Simulation summary

luzonite-type InGa3P4 (space group P-43m) by GGA-PBEsol -> shear modulus (Hill average) 46.02 GPa, Young's modulus (Hill average) 115.7 GPa, highest zone-centre vibration of the computed cell 356.9 cm⁻¹, energy of mixing from InP and GaP in the F-43m structure 21.06 meV/atom, Poisson's ratio (Hill average) 0.257, Vickers hardness (empirical estimate) 6.948 GPa
cubic ordered InSb0.75As0.25 (space group P-43m) by GGA-PBEsol -> shear modulus (Hill average) 20.30 GPa, Young's modulus (Hill average) 53.00 GPa, highest zone-centre vibration of the computed cell 191.0 cm⁻¹, energy of mixing from InAs and InSb in the F-43m structure 14.84 meV/atom, Poisson's ratio (Hill average) 0.305, Vickers hardness (empirical estimate) 3.066 GPa
cubic lead fluoride, 5 GPa by GGA-PBEsol -> shear modulus (Hill average) 24.12 GPa, Young's modulus (Hill average) 66.97 GPa, elastic constant C11 133.9 GPa, elastic constant C12 82.81 GPa, elastic constant C44 23.20 GPa; vs experimental value: PbF2 (cubic, Fm-3m) at ambient pressure: C44 24.54 GPa (single crystal, 300 K); PbF2 (fluorite, Fm-3m) at ambient pressure: shear modulus 22.43 GPa (single crystal, 298 K, Hill average of single-crystal constants, resonance), C11 88.8 GPa (single crystal), C12 47.2 GPa (single crystal); PbF2 (β, Fm-3m) at ambient pressure: Young's modulus 60.6 GPa
tetragonal TiTaW2 (space group P4mm) by EAM (force field) -> shear modulus (Hill average) 98.22 GPa, Young's modulus (Hill average) 255.5 GPa, elastic constant C11 321.9 GPa, elastic constant C12 163.4 GPa, elastic constant C13 166.8 GPa, elastic constant C33 286.2 GPa
rock-salt KBr (space group Fm-3m) by GGA-PBEsol -> shear modulus (Hill average) 8.15 GPa, Young's modulus (Hill average) 20.81 GPa, elastic constant C11 36.90 GPa, elastic constant C12 4.79 GPa, elastic constant C44 4.99 GPa, Poisson's ratio (Hill average) 0.276; vs experimental value: shear modulus 7.85 GPa, Young's modulus 27.4 GPa, C11 34.6 GPa (adiabatic), C12 5.8 GPa (adiabatic), C44 5.1 GPa (cubic, single crystal, 298 K), Poisson's ratio 0.3 (rocksalt)
AlB2-type yttrium diboride by PET-OMAD-S (machine-learned potential) -> shear modulus (Hill average) 139.6 GPa, Young's modulus (Hill average) 321.5 GPa, elastic constant C11 329.1 GPa, elastic constant C12 50.51 GPa, elastic constant C13 78.30 GPa, elastic constant C33 312.6 GPa
hexagonal InCu2Sb (space group P-6m2) by PET-MAD-S 1.6 (machine-learned potential) -> shear modulus (Hill average) 26.02 GPa, Young's modulus (Hill average) 70.66 GPa, elastic constant C11 112.8 GPa, elastic constant C12 85.38 GPa, elastic constant C13 52.85 GPa, elastic constant C33 138.5 GPa
α-cristobalite silica, 1.5 GPa by PET-OMAD-S (machine-learned potential) -> shear modulus (Hill average) 36.13 GPa, Young's modulus (Hill average) 65.18 GPa, elastic constant C11 55.53 GPa, elastic constant C12 10.85 GPa, elastic constant C13 -2.12 GPa, elastic constant C33 43.18 GPa; vs experimental value: SiO2 (P43212) at ambient pressure: shear modulus 39.1 GPa (Hill average of Brillouin-scattering elastic constants), C11 59.4 GPa (Brillouin scattering), C12 3.8 GPa (Brillouin scattering), C13 -4.4 GPa (Brillouin scattering), C33 42.4 GPa (Brillouin scattering); SiO2 (low cristobalite, P41212) at ambient pressure: Young's modulus 65 GPa (296 K)
tetragonal TiMo2 (space group I4/mmm) by EAM (force field) -> shear modulus (Hill average) 96.13 GPa, Young's modulus (Hill average) 248.8 GPa, elastic constant C11 329.6 GPa, elastic constant C12 146.4 GPa, elastic constant C13 144.0 GPa, elastic constant C33 289.4 GPa
MgCN2 (space group R-3m) by GGA-PBEsol -> shear modulus (Hill average) 25.49 GPa, Young's modulus (Hill average) 70.69 GPa, elastic constant C11 148.6 GPa, elastic constant C12 46.17 GPa, elastic constant C13 61.57 GPa
KNa3H4 (space group Pm-3m) by PET-OMAD-S (machine-learned potential) -> shear modulus (Hill average) 15.19 GPa, Young's modulus (Hill average) 35.84 GPa, highest zone-centre vibration of the computed cell 938.9 cm⁻¹, energy of mixing from NaH and KH in the Fm-3m structure 43.02 meV/atom, Poisson's ratio (Hill average) 0.180, longitudinal speed of sound in a polycrystal 5.200 km/s
gallium antimonide, +0.75% [111] uniaxial strain by GGA-PBEsol -> shear modulus (Hill average) 30.82 GPa, Young's modulus (Hill average) 76.98 GPa, energy relative to the unstrained cell 0.390 meV/atom, uniaxial stress, positive in tension 0.663 GPa, Poisson's ratio (Hill average) 0.249, longitudinal speed of sound in a polycrystal 4.071 km/s; vs experimental value: unstrained GaSb (F-43m): shear modulus 34.2 GPa (isotropic average of measured elastic constants), Young's modulus 85 GPa (polycrystal, 298 K), longitudinal speed of sound 4.26 km/s (298 K); unstrained GaSb (zincblende, F-43m): Poisson's ratio 0.31
rutile GeO2 (space group P42/mnm), at 4 GPa by PET-OMAD-S (machine-learned potential) -> shear modulus (Hill average) 122.2 GPa, Young's modulus (Hill average) 314.7 GPa, elastic constant C11 289.3 GPa, elastic constant C12 219.5 GPa, elastic constant C13 174.7 GPa, elastic constant C33 551.5 GPa; vs experimental value: GeO2 (P42/mnm) at ambient pressure: C11 337.2 GPa (single crystal, ultrasonics), C13 187.4 GPa (single crystal, ultrasonics), C33 599.4 GPa (single crystal, ultrasonics); GeO2 (rutile structure, P42/mnm) at ambient pressure: C12 188.2 GPa (298 K); GeO2 (rutile, P42/mnm) at ambient pressure: shear modulus 150.9 GPa (293 K, Hill average of single-crystal elastic constants, ultrasonic pulse); GeO2 (tetragonal, P42/mnm) at ambient pressure: Young's modulus 378 GPa (isotropic average)
trigonal ordered Cd0.5Mg0.5S (space group P3m1) by PET-OMAD-S (machine-learned potential) -> shear modulus (Hill average) 16.27 GPa, Young's modulus (Hill average) 44.60 GPa, elastic constant C11 80.14 GPa, elastic constant C12 49.67 GPa, elastic constant C13 42.47 GPa, elastic constant C33 86.64 GPa
zinc-blende BeSe (space group F-43m) by PET-OMAD-S (machine-learned potential) -> shear modulus (Hill average) 51.27 GPa, Young's modulus (Hill average) 125.5 GPa, elastic constant C11 124.0 GPa, elastic constant C12 51.68 GPa, elastic constant C44 64.75 GPa, Poisson's ratio (Hill average) 0.224
Au (space group Fm-3m) by EAM (force field) -> shear modulus (Hill average) 27.59 GPa, Young's modulus (Hill average) 78.45 GPa, elastic constant C11 186.7 GPa, elastic constant C12 157.7 GPa, elastic constant C44 42.29 GPa, Poisson's ratio (Hill average) 0.422; vs experimental value: shear modulus 28.5 GPa (polycrystal, hard drawn), Young's modulus 80 GPa, C11 186 GPa (fcc, single crystal, 298 K), C12 162.98 GPa (single crystal, 296.5 K), C44 42 GPa (fcc), Poisson's ratio 0.42
hexagonal cadmium selenide (space group P63/mmc) by GGA-PBEsol -> shear modulus (Hill average) 13.26 GPa, Young's modulus (Hill average) 37.44 GPa, energy relative to the wurtzite structure 121.3 meV/atom, Poisson's ratio (Hill average) 0.412, longitudinal speed of sound in a polycrystal 3.558 km/s, transverse speed of sound in a polycrystal 1.377 km/s; vs experimental value: CdSe (P63mc): shear modulus 15.3 GPa, Young's modulus 50 GPa, Poisson's ratio 0.38 (polycrystal, 295 K, from pulse-echo speeds of sound), longitudinal speed of sound 3.57 km/s (single crystal, low temperature, resonant Brillouin scattering); CdSe (hexagonal, class 6mm, P63mc): transverse speed of sound 1540 m/s (piezoelectrically stiffened shear mode v4D)
hexagonal niobium diboride by PET-OMAD-S (machine-learned potential) -> shear modulus (Hill average) 184.1 GPa, Young's modulus (Hill average) 444.4 GPa, elastic constant C11 523.2 GPa, elastic constant C12 99.28 GPa, elastic constant C13 175.4 GPa, elastic constant C33 344.5 GPa; vs experimental value: Young's modulus 650 GPa (hexagonal)
orthorhombic KLaHf2O6 (space group Pmm2) by SevenNet-0 (machine-learned potential) -> shear modulus (Hill average) 72.36 GPa, Young's modulus (Hill average) 185.9 GPa, Poisson's ratio (Hill average) 0.285, longitudinal speed of sound in a polycrystal 5.692 km/s, transverse speed of sound in a polycrystal 3.123 km/s, elastic Debye temperature 428.8 K
B1 rubidium chloride by GGA-PBEsol -> shear modulus (Hill average) 8.39 GPa, Young's modulus (Hill average) 21.54 GPa, elastic constant C11 39.05 GPa, elastic constant C12 5.37 GPa, elastic constant C44 5.05 GPa; vs experimental value: shear modulus 7.8 GPa, Young's modulus 19 GPa (polycrystal, 298 K), C11 36.1 GPa (cubic, 298 K), C12 6.15 GPa (NaCl structure, single crystal, 298 K, adiabatic, ultrasonic), C44 4.65 GPa (NaCl structure, single crystal, 298 K, adiabatic, ultrasonic)
wurtzite beryllium oxide, 3 GPa by PET-OMAD-S (machine-learned potential) -> shear modulus (Hill average) 146.9 GPa, Young's modulus (Hill average) 361.3 GPa, elastic constant C11 432.8 GPa, elastic constant C12 137.0 GPa, elastic constant C13 90.98 GPa, elastic constant C33 502.5 GPa; vs experimental value: BeO (P63mc) at ambient pressure: Young's modulus 310 GPa (ceramic), C12 126.5 GPa (single crystal, 300 K); BeO (bromellite, P63mc) at ambient pressure: shear modulus 162 GPa (isotropic average), C11 470 GPa, C13 88 GPa, C33 494 GPa (298 K)
rhombohedral gallium fluoride by PET-OMAD-S (machine-learned potential) -> shear modulus (Hill average) 44.10 GPa, Young's modulus (Hill average) 93.80 GPa, elastic constant C11 81.93 GPa, elastic constant C12 -20.96 GPa, elastic constant C13 30.98 GPa, elastic constant C33 124.5 GPa
rhombohedral CuCoS2 (space group R-3m) by MACE-MPA-0 (machine-learned potential) -> shear modulus (Hill average) 34.02 GPa, Young's modulus (Hill average) 89.52 GPa, elastic constant C11 101.7 GPa, elastic constant C12 38.09 GPa, elastic constant C13 61.32 GPa, elastic constant C33 306.2 GPa
trigonal ordered Sc0.5In0.5N (space group P3m1) by GGA-PBEsol -> shear modulus (Hill average) 47.18 GPa, Young's modulus (Hill average) 127.2 GPa, elastic constant C11 225.0 GPa, elastic constant C12 124.4 GPa, elastic constant C13 106.5 GPa
hexagonal potassium arsenide (space group P63/mmc) by GGA-PBEsol -> shear modulus (Hill average) 6.83 GPa, Young's modulus (Hill average) 17.64 GPa, elastic constant C11 25.21 GPa, elastic constant C12 13.22 GPa, elastic constant C13 4.69 GPa, elastic constant C33 31.94 GPa
Ti3BPb (space group Pm-3m) by PET-OMAD-S (machine-learned potential) -> shear modulus (Hill average) 68.93 GPa, Young's modulus (Hill average) 174.3 GPa, elastic constant C11 256.5 GPa, elastic constant C12 56.96 GPa, elastic constant C44 53.61 GPa, Poisson's ratio (Hill average) 0.265
chalcopyrite magnesium germanium arsenide by PET-OMAD-S (machine-learned potential) -> shear modulus (Hill average) 24.56 GPa, Young's modulus (Hill average) 64.14 GPa, elastic constant C11 82.32 GPa, elastic constant C12 45.52 GPa, elastic constant C13 43.43 GPa, elastic constant C33 68.18 GPa
2H-ScCuO2 (space group P63/mmc) by GGA-PBEsol -> shear modulus (Hill average) 46.22 GPa, Young's modulus (Hill average) 125.7 GPa, elastic constant C11 218.0 GPa, elastic constant C12 72.41 GPa, elastic constant C13 109.1 GPa
trigonal CsRb2Cl3 (space group P-3m1) by PET-OMAD-S (machine-learned potential) -> shear modulus (Hill average) 10.37 GPa, Young's modulus (Hill average) 26.31 GPa, highest zone-centre vibration of the computed cell 125.9 cm⁻¹, energy of mixing from CsCl and RbCl in the Pm-3m structure 6.587 meV/atom, Poisson's ratio (Hill average) 0.268, longitudinal speed of sound in a polycrystal 2.986 km/s
HfPtSi (space group F-43m) by SevenNet-l3i5 (machine-learned potential) -> shear modulus (Hill average) 34.38 GPa, Young's modulus (Hill average) 95.73 GPa, elastic constant C11 187.0 GPa, elastic constant C12 128.6 GPa, elastic constant C44 38.33 GPa, Poisson's ratio (Hill average) 0.392
trigonal SrMg2Sb2 (space group P-3m1) by PET-OMAD-S (machine-learned potential) -> shear modulus (Hill average) 25.41 GPa, Young's modulus (Hill average) 62.45 GPa, elastic constant C11 74.70 GPa, elastic constant C12 25.29 GPa, elastic constant C13 21.62 GPa, elastic constant C33 61.14 GPa
tetragonal TiCoNiSi2 (space group I-4m2) by PET-OMat-S (machine-learned potential) -> shear modulus (Hill average) 66.81 GPa, Young's modulus (Hill average) 177.0 GPa, elastic constant C11 216.4 GPa, elastic constant C12 138.0 GPa, elastic constant C13 129.5 GPa, elastic constant C33 296.4 GPa